Calculations on AsPPo3 in P2/c (+2.25% isotropic strain within the (100) plane) with rev-vdW-DF2 yield a strain energy per atom of 5.398 meV/atom and an average of the two in-plane principal stresses (tension taken as positive) of 1.157 GPa.
With r2SCAN+rVV10, we obtain for Bi2In2La5 in Cmce an EFG tensor eigenvalue Vzz for In of 8.89 ×10²¹ V/m², an In quadrupolar asymmetry parameter ηQ of 0.01, an absolute value of the nuclear quadrupole coupling constant of indium of 166 MHz, a highest In NQR frequency of 27.6 MHz, an EFG tensor eigenvalue Vzz for Bi of 9.79 ×10²¹ V/m² and a Bi quadrupolar asymmetry parameter ηQ of 0.65.
With HSE06, we obtain for a film, in (110) orientation, of BaPdTe (slab thickness of about 11 Å, indexed in the ordered cell, Ba atoms nearest the surface replaced with Sr) an ionization potential (IP) of 4.01 eV.
With r2SCAN, we obtain for GdO16V4Y3 in C222 (T/K = 600) a lattice thermal conductivity κL of an individual 100 nm crystallite along the a axis of 3.8 W/m·K, a single-grain lattice thermal conductivity κl (b axis, 100 nm grain) of 2.7 W/m·K and a single-grain lattice thermal conductivity κl (c axis, 100 nm grain) of 2.7 W/m·K.
Calculations on Dy2O7Sn2 in Fd-3m with Boltzmann equation in the hybrid HSE06 yield a coherence fraction κC/κL at 300 K (HSE06, BTE) of 22.88 %, a κL anisotropy (max/min) at 300 K from the HSE06 phonon BTE of 1.00, a lattice thermal conductivity along the least conductive direction at 300 K (BTE, HSE06) of 2.33 W/m·K, a mode-averaged relative phonon linewidth ⟨Γ/ω⟩ (HSE06 + BTE, 300 K) of 4.41 %, a mean phonon thermal conductivity at 300 K from Boltzmann transport with the HSE06 hybrid functional of 2.33 W/m·K and an orientation-averaged phonon thermal conductivity at 300 K for a crystallite size of 20 nm, calculated with the HSE06 hybrid functional of 1.51 W/m·K.
Calculations on BrEu4HN2 in R-3m with r2SCAN yield a magnetic moment per atom of 3.50 μ_B/atom.
With HSE06, we obtain for O8PbU3 in P-1 a magnitude of the largest U magnetic moment within atomic spheres of 1.69 Bohr magnetons.
Calculations on clinopyroxene CaGe2MgO6 with r2SCAN yield a Ge 4s electron count per atom (filled states) of 0.5, a VBM-referenced center of mass of the occupied Ge 4s partial DOS of -7.06 eV, a Ge 4p electron count per atom (filled states) of 1.0, a VBM-referenced center of mass of the occupied Ge 4p partial DOS of -3.95 eV, an O 2p electron count per atom (filled states) of 5.2 and a VBM-referenced center of mass of the occupied O 2p partial DOS of -2.19 eV.
Calculations on BGa3Ti5 in P63/mcm with r2SCAN yield a root mean square Fermi velocity of 2.00 10⁵ m/s, a plasma frequency for light polarized along a of 1.43 eV, a Drude plasma frequency for E ∥ b of 1.43 eV and a Drude plasma frequency for E ∥ c of 2.50 eV.
With RPA@r2SCAN, we obtain for Rh2ScTi in P4/mmm (remark: doubtful: it includes the strain energy of another functional's geometry) an E_form of -0.86 eV/atom.
With r2SCAN, we obtain for PtRh3Sc4 in R-3m a wavelength of the reflectance dip of 420 nm and a reflectivity at the bottom of the spectral dip of 27 %.
Calculations on a substitutional Pb impurity at the Al site in a-Al40O60 with HSE06 (remark: this method missed its lab check; a learned potential made the glass) yield a trap level σ over sites (vertical transition +1 → 0, energies from Ev) of 0.40 eV, a trap level σ over sites (vertical transition 0 → +1, energies from Ev) of 0.62 eV, a trap level σ over sites (vertical transition 0 → -1, energies from Ev) of 0.62 eV and a trap level σ over sites (vertical transition -1 → 0, energies from Ev) of 0.49 eV.
With r2SCAN, we obtain for Sc2ZrF11 in Ibam a volume of 13.5 Å3/atom.
With r2SCAN+rVV10 with HSE06 band edges, we obtain for a Cl-on-Te antisite in ClGaTe in Pnnm (in the growth environment that most promotes this defect) a ΔEf(q = +1) with the Fermi energy at the VBM of -0.10 eV, a ΔEf(q = 0) with the Fermi energy at the VBM of 1.65 eV, a ΔEf(q = -1) with the Fermi energy at the VBM of 3.15 eV, a ΔEf(q = -2) with the Fermi energy at the VBM of 6.24 eV and a ΔEf(q = -3) with the Fermi energy at the VBM of 9.53 eV.
With r2SCAN+rVV10, we obtain for Ag2Cl9PuRb3 in C2/m a modulus of the Pu atomic spin moment with SO coupling of 3.91 Bohr magnetons.
With r2SCAN, we obtain for Ti2W2AlC3 in P-6m2 a magnetic moment per atom of 0.00 μ_B/atom.
With r2SCAN, we obtain for Ag4PdPt in Pmmm an EFG tensor eigenvalue Vzz for Pd of -0.91 ×10²¹ V/m², an absolute value of the nuclear quadrupole coupling constant of palladium of 14.6 MHz and a highest Pd NQR frequency of 4.32 MHz.
Calculations on AgAuIn in I4mm with r2SCAN (remark: metallic, and in good metals electrons carry most of the heat) yield a K/G of 6.24, a speed of sound (longitudinal) of 3.00 km s⁻¹, a shear-wave speed cs of 1.09 km s⁻¹, an average sound velocity of 1.24 km s⁻¹, a Debye temperature of 138 K and a κph,min of 0.40 W/m·K.
Calculations on Pt3Zn in I4/mmm with HSE06 yield a volume of 14.9 Å3/atom. In the lab, Pt3Zn (Pm-3m) shows a volume of 14.75 Å³/atom (diffraction).
With r2SCAN with HSE06 band edges, we obtain for crystalline Nb3Zr on amorphous HfO2 (remark: a learned potential made the glass; doubtful) a Schottky barrier Φp of 4.306 eV.
Calculations on HfMgO6Sc2 in R-3 with r2SCAN yield a ρ of 5.369 g/cc, a ⟨dNN⟩ of 2.066 angstrom, a unit-cell parameter a of 5.395 angstrom, a unit-cell parameter c of 14.31 angstrom and a ⟨dNN⟩ (Sc site, 3-fold coordination) of 2.058 angstrom.
Calculations on Ge2K3PaSe6 in C2/m with r2SCAN+rVV10 shifted to the HSE06 gap yield a calculated absorption edge offset above Eg of 0.47 eV, an optical absorption edge at 10 μm⁻¹ (direct transitions only) of 2.96 eV, an absorption coefficient at 589 nm from direct transitions of 0.00 per μm and an ideal solar conversion efficiency of a 0.5 micron thick PV cell without phonon-assisted absorption of 9.4 %.
Calculations on AlN in P42/mnm (-3% uniaxial strain along [110]) with PBEsol+D3(BJ) yield a volume of 10.6 Å3/atom. Measurements on unstrained AlN (P63mc) find a volume of 10.43 Å³/atom (diffraction).
Calculations on B1 HoN with optB88-vdW yield an E_form of -1.99 eV/atom. In experiments on it, the formation enthalpy is -356 kJ/mol (rock salt).
With AM05, we obtain for K2Se4TlV in I-42m (P = 1.5 GPa) a calculated direct gap Eg,dir of 1.166 eV.
With r2SCAN, we obtain for AcCu4Nd3O12 in Im-3 a ρ of 8.08 g/cc and a signed distance to the hull of all other phases (positive above) of 28 meV/atom.
With PET-OMat-S (machine-learned potential), we obtain for Cu2S4VZn in I-42m a volume of 18.8 Å3/atom.
With r2SCAN+rVV10, we obtain for BaAg2GeSe2S2 in C2 a K/G of 2.43, a speed of sound (longitudinal) of 3.47 km s⁻¹, a shear-wave speed cs of 1.79 km s⁻¹, an average sound velocity of 2.00 km s⁻¹, a Debye temperature of 204 K and a κph,min of 0.46 W/m·K.
Calculations on a substitutional Mg impurity at the Ga site in ordered Ga0.75Al0.25N in Pm (site 1a: 0.5 0 0.67) with r2SCAN with HSE06 band edges (remark: further charges may be stable) yield a transition level ε(0/-) measured from the VBM of 0.50 eV and a transition level ε(0/-) measured down from the CBM of 3.22 eV.
With r2SCAN, we obtain for an Ag2YZn3(0001) slab in P6/mmm (YAg2 termination above 3 Zn and, on the other side, 3 Zn termination above YAg2) a mean E_surf of 1.27 J/m2 and a half the trace of the mean surface stress tensor (tensile positive) of 1.2 N/m.
Calculations on reedmergnerite (BNaO8Si3) with HSE06 yield a unit-cell parameter a of 6.828 angstrom, a b lattice parameter of 7.231 angstrom, a unit-cell parameter c of 7.465 angstrom, a lattice angle α of 115.01 degrees, a beta of 100.80 degrees and a unit-cell parameter γ of 106.96 degrees. In experiments on BNaO8Si3 (P-1), a = 7.839, b = 12.373, c = 6.807 Å (triclinic feldspar, B ordered in T1o, single crystal, 300 K, C-1 setting, single-crystal X-ray diffraction, on the paper's own axes).
With r2SCAN+rVV10, we obtain for Sc4SeTe4 in C2/m an average atomic basin volume of scandium from Bader analysis of 11.9 Å³, an average atomic basin volume of tellurium from Bader analysis of 39.0 Å³ and an average atomic basin volume of selenium from Bader analysis of 30.6 Å³.